Calculated properties

We ran DFT-HSE06 on tetragonal Ag2CuPSe4(001) surface (space group I-4) (outermost layer Ag (out of AgCu), subsurface 2 Se, from the bulk band edges) and found that its surface electron affinity is 4.06 eV.
We ran DFT-r2SCAN on Rh3PtGa2 (space group P2/m) and found that its cell volume per atom is 14.0 A^3/atom.
When tetragonal Fe3CoAl4 (space group P4/mmm) (double counting: fixed, bands: r2scan, kelvin: 600) is calculated with r²SCAN+DMFT at 600 K with a fixed double counting, paramagnetic, the DMFT-calculated electronic gap of the paramagnet is 0.0 eV, the largest long-time local moment (z component, paramagnetic DMFT) is 0.84 μ_B and the largest DMFT instantaneous on-site magnetic moment (z component) is 1.78 μ_B.
We ran DFT-HSE06 on tetragonal PdMo(NH3)4O4 (space group I41/amd) and found that its computed minimum direct energy gap is 5.08 eV and its computed band gap including spin-orbit coupling is 5.01 eV.
When triclinic K3H2At3 (space group P-1) is calculated with r²SCAN+rVV10 shifted to the HSE06 gap, the RI (long-wavelength limit) is 1.76, the ion-clamped dielectric constant is 3.10, the 589 nm refractive index is 1.81, the long-wavelength refractive-index anisotropy is 0.033, the optical birefringence at 589 nm is 0.036 and the Abbe value is 20.
Experiment gives C18H4F4N4S4 (P-1) a = 3.855, b = 6.64, c = 16.61 Å (single crystal, single-crystal X-ray diffraction, on the paper's own axes). When triclinic C18H4F4N4S4 (space group P-1) (at 1.5 gigapascals) is calculated with HSE06+D3, the length of lattice vector a is 4.193 Å, the lattice parameter b is 6.395 Å, the unit cell dimension c is 14.95 Å, the mass density is 2.062 g cm⁻³, the average nearest-neighbor distance is 1.317 Å and the shortest center-to-vertex distance in the H coordination polyhedron is 1.078 Å.
We ran DFT-r2SCAN on monoclinic Mo3Al2GeSi3 (space group C2) and found that its σ_abs/V for a small spherical nanoparticle in water at λ = 400–700 nm is 7.0 μm²/μm³ and its σ_abs/V for a small spherical nanoparticle in water at λ = 700–1350 nm is 2.4 μm²/μm³.
When tetragonal Sr3Cu2Fe2O5S2 (space group I4/mmm) is calculated with DFT-HSE06, the computed minimum direct energy gap is 2.32 eV.